How well do first-principles methods describe columbite CaNb2O6?

### Heat capacity at 300 K
| source | value | notes |
|---|---|---|
| r2SCAN | 171.9 J/(K mol CaNb2O6) | calculated |
| lab | 171.8 J/(mol K) | heat capacity, 298.15 K |

### Density
| source | value | notes |
|---|---|---|
| r2SCAN+rVV10 | 4.79 g/cm³ | calculated |
| LDA | 4.955 g/cm³ | calculated |
| PBEsol | 4.78 g/cm³ | calculated |
| HSE06 | 4.71 g/cm³ | calculated |
| r2SCAN | 4.72 g/cm³ | calculated |
| lab | 4.72 g/cm³ | - |
| lab | 4.78 g/cm³ | orthorhombic, single crystal, X-ray density, X-ray diffraction |
| lab | 4.76 g/cm³ | from XRD lattice parameters |
| lab | 4.7 g/cm³ | orthorhombic, single crystal, directly measured, not X-ray, direct density measurement |

### Static dielectric constant
| source | value | notes |
|---|---|---|
| BLYP | 21.8 | calculated |
| revPBE+D3 | 20.5 | calculated |
| HSE06 | 19.2 | calculated |
| r2SCAN+rVV10 | 18.3 | calculated |
| PBE | 21.6 | calculated |
| r2SCAN+D3 | 18.5 | calculated |
| PBEsol | 20.3 | calculated |
| RPBE | 23.6 | calculated |
| PBE+D3 | 20.4 | calculated |
| PBE0 | 19.1 | calculated |
| B3LYP | 19.5 | calculated |
| LDA | 18.8 | calculated |
| r2SCAN | 19.1 | calculated |
| r2SCAN+D4 | 18.7 | calculated |
| lab | 22.8 | 298 K, component 11, at 5-500 kHz |
| lab | 18.1 | powder, microwave dielectric measurement |